Computed values

DFT (r2SCAN) gives Ca3N4 in C2/m a mass per unit volume of 2.73 g cm⁻³, an energy above the convex hull of competing phases of 45 meV per atom and a cohesion energy of 4.35 eV/atom. DFT (r2SCAN) gives K2PtRh2O6 in C2/m an E above hull of 0.0 meV per atom, a cohesion energy of 4.39 eV/atom, a mass per unit volume of 6.34 g cm⁻³ and a heat of formation with spin-orbit effects included of -1.187 eV/atom. DFT (r2SCAN) gives K3HSe2O8 in C2/c (remark: has imaginary modes) a high-frequency relative permittivity of 2.43, a refractive index of 1.56, a linear birefringence of 0.031, a sub-gap reflectivity R of 0.048, an electronic polarisability of 16.6 Å³ per formula unit and a maximum polar-mode LO frequency ωLO of 1616 1/cm. r2SCAN+rVV10 shifted to the HSE06 gap predicts that La3YSe6 in R-3 has an energy at which direct absorption first reaches 1 per micrometre of 3.27 eV, a theoretical absorption edge offset above Eg of 0.07 eV, an energy at which direct absorption first reaches 10 per micrometre of 3.46 eV, a direct-transition absorption coefficient α(589 nm) of 0.00 per μm and an ideal solar cell efficiency η (thickness L = 0.5 μm, direct absorption) of 2.4 %. DFT-PBEsol predicts that TlSr2NbO6 in P21/c has a shear modulus G of 56 GPa and a Young modulus of 149 GPa. AM05 gives HfRhGa in P-62m, no. 189 a formation enthalpy of -0.8 eV/atom. an estimate of Ce³⁺'s light (PBEsol ΔSCF and a learned potential's force constants) predicts that SrHfO3 in R-3, no. 148 has a predicted Stokes shift ΔS of the Ce³⁺ activator of 0.33 eV and an estimated FWHM of each of the two Ce³⁺ emission bands at 300 K of 228 meV. r2SCAN+rVV10 predicts that the MoP(10-10)/AgYTe2(001) interface (remark: this method failed a lab check: work of separation) has an ideal work of separation of 0.74 J m-2. DFT (r2SCAN) predicts that NaAcAu2P2 in P-3m1, no. 164 has a DOS(EF) (with SOC) of 0.08 per eV per atom. optB86b-vdW predicts that WS in I41md (on the lattice of NbS) has a theoretical band gap of 0.0 eV. DFT-PBEsol predicts that HfZr4 in Immm (-1% biaxial strain in the (010) plane) has a lowest Γ-point phonon frequency excluding acoustic modes (imaginary reported as negative) of 71.71 1/cm. DFT (r2SCAN) gives Cu3TaS2Te2 in Cmm2 (remark: without LO-TO splitting) a highest phonon wavenumber at q = 0 (without LO–TO splitting) of 408 1/cm.